First-principles data

## Ta2V3Mo3 [Immm, #71]
DFT (r2SCAN) results
average net Bader charge per Ta atom: 0.08 e
average net Bader charge per V atom: 0.60 e
average net Bader charge per Mo atom: -0.65 e

## (110) ordered CuIn0.5Ga0.5Se2 surface [I-4, #82], top layer CuInSe2, then Se, from the bulk band edges
DFT (r2SCAN) results
conduction band minimum below the vacuum level: 4.74 eV

## Cd3BeS4 [I-42m, #121], Li at the Be position, optimal growth conditions for forming the defect
r2SCAN with HSE06 band edges results
formation energy at the VBM for charge state +2: 1.49 eV
formation energy at the VBM for charge state +1: 1.02 eV
formation energy at the VBM for charge state 0: 1.46 eV
formation energy at the VBM for charge state -1: 1.67 eV

## Mg2ScAu4Al [R-3m, #166]
DFT-PBEsol results
near-Fermi-level density of states (DOS, window half-width ≈ 0.4 eV): 0.377 states/eV per atom

## La2Th [I4/mmm]
DFT (r2SCAN) results
PDOS(EF) of lanthanum 5d orbitals per eV per atom of La: 0.79
PDOS(EF) of lanthanum 4f orbitals per eV per atom of La: 0.087
PDOS(EF) of thorium 6d orbitals per eV per atom of Th: 0.55
PDOS(EF) of thorium 5f orbitals per eV per atom of Th: 0.25

## Tc2O3Cl4 [C2/m, #12]
r2SCAN+rVV10 results
Tc 4d PDOS per atom integrated over occupied states: 4.8
band center ε_4d − EF of occupied Tc states: -4.47 eV
O 2p PDOS per atom integrated over occupied states: 4.7
band center ε_2p − EF of occupied O states: -5.03 eV
Cl 3p PDOS per atom integrated over occupied states: 5.3
band center ε_3p − EF of occupied Cl states: -3.07 eV

## Nb2MoZn [P4/mmm, #123]
HSEsol results
remark: without LO-TO splitting
maximum zone-center phonon frequency (no LO-TO splitting): 266 cm⁻¹

## Bi2ZnB2O7 [Pba2]
rVV10 results
volume per atom: 12.5 Å³/atom
expt.: volume = 12.13 Å³/atom (293 K, diffraction)

## (100) SrTiIr surface [P4/nmm, #129], thickness t = 6.4 Å
DFT (LDA) results
remark: doubtful: it includes the strain energy of another functional's geometry
surface energy σ: 1.53 J m⁻²

## PdAu6In [P-6m2, #187]
DFT (r2SCAN) results
formation energy from the elements: -0.12 eV per atom

## Sr2ZnAs2 [Cmc2_1, #36]
r2SCAN+rVV10 results
vibrational free energy at 50 K: 23 meV atom⁻¹
vibrational free energy at 100 K: 18 meV atom⁻¹
vibrational free energy at 200 K: -6 meV atom⁻¹
vibrational free energy at 298 K: -41 meV atom⁻¹
vibrational free energy at 600 K: -193 meV atom⁻¹
vibrational free energy at 1000 K: -454 meV atom⁻¹

## (112) CePdIn4 surface [Cmcm, #63], top layer In, then Pd and CeIn2
DFT (r2SCAN) results
outward relaxation of surface In atoms relative to the slab center: -0.01 Å

## (001) Mn2FeGe3 surface [Cmmm, #65], top layer half a layer of Ge, then Mn2FeGe
DFT (r2SCAN) results
vacuum work function: 4.94 eV

## Ba2Ni3As4 [Fmmm, #69]
DFT (r2SCAN) results
free-carrier plasma frequency: 2.34 eV
vF,rms: 3.06 ×10⁵ m/s
ρ0 × λ: 29.2 ×10⁻¹⁶ Ω m²
lowest plasma frequency ωp: 0.50 eV
ħω_p (max): 3.01 eV
resistivity–mean free path product along the best axis: 17.6 ×10⁻¹⁶ Ω m²

## KAsH [C2/m, #12]
DFT (r2SCAN) results
shortest As–H distance: 1.54 Å
shortest K–H distance: 2.77 Å

## (112) ScNi2Si2 surface [I4/mmm, #139], spin-unpolarized
DFT (r2SCAN) results
surface energy σ: 1.87 J m⁻²

## α-BaHf(PO4)2
r2SCAN+rVV10 results
bulk modulus: 64 GPa

## CuAlCl4 [P-42c, #112], Cl-site vacancy
r2SCAN with HSE06 band edges results
number of unpaired electrons (q = +1): 0.00
number of unpaired electrons (q = 0): 1
number of unpaired electrons (q = -1): 0.00

## non-crystalline 68.4SnO2·17.1In2O3·14.5Ga2O3
DFT (r2SCAN) results
remark: a learned potential made the glass
zero-frequency dielectric constant: 14.191

## SrMg5Ag2 [Immm, #71]
DFT (r2SCAN) results
elastic constant C44: 13.0 GPa
elastic constant C55: 27.6 GPa
elastic constant C66: 29.1 GPa

## Ta4Ag [C2/m, #12]
DFT (r2SCAN) results
formation energy from the elements: 0.03 eV per atom

## La8PdAg2 [C2/m, #12]
DFT (r2SCAN) results
ε2 at 3 eV excluding the intraband (Drude) term: 8.7
ε2 at 5 eV excluding the intraband (Drude) term: 4.3

## AcBiV2O8 [I-4m2, #119]
r2SCAN shifted to the HSE06 gap results
n(E ⊥ c) at 589 nm: 2.10
refractive index n in the crystallographic c direction at λ = 589 nm: 2.32

## SrCu4As2 [R-3m, #166]
r2SCAN+rVV10 results
crystallographic density Dx: 7.04 g/cm3
ΔE vs. competing phases: 30 meV atom⁻¹
E_coh per atom: 3.93 eV per atom
D(EF): 0.22 per eV per atom

## ZrAs2O6F2 [P-3m1, #164], uniaxially strained by -1.2% along [0001]
GW (G₀W₀@HSE06) results
calculated lowest direct bandgap: 7.393 eV

## Rb2ZnGeTe4 [I-42m, #121]
DFT (LDA) results
bulk modulus: 24 GPa

## Bi2Cr5O18 [C2, #5]
r2SCAN+rVV10 results
crystallographic density Dx: 4.28 g/cm3
ΔE vs. competing phases: 50 meV atom⁻¹
E_coh per atom: 4.64 eV per atom

## CrS [C2/c]
r2SCAN+D3 results
remark: D3 may have made this false; in its own antiferromagnetic order
net magnetization: 0.00 μB per atom

## SnOS [I4/m, #87]
r2SCAN+rVV10 results
calculated VBM–CBM gap: 0.98 eV

## MnVWO6 [P-1, #2]
r2SCAN+U results
bulk modulus: 123 GPa

## Sr2PrSbO6 [P21/c]
DFT (r2SCAN) results
optical dielectric constant: 3.79
ε_ionic: 13.7
index of refraction: 1.95
linear birefringence: 0.015
optical reflectivity at photon energies below Eg: 0.103
electronic polarisability: 17.2 Å³ per formula unit

## beta′-MoO3 [P2_1/c, #14], Ge at the Mo position (site 2 of 2), site fraction 1/8
DFT (r2SCAN) results
substitution energy E_sub: 6.02 eV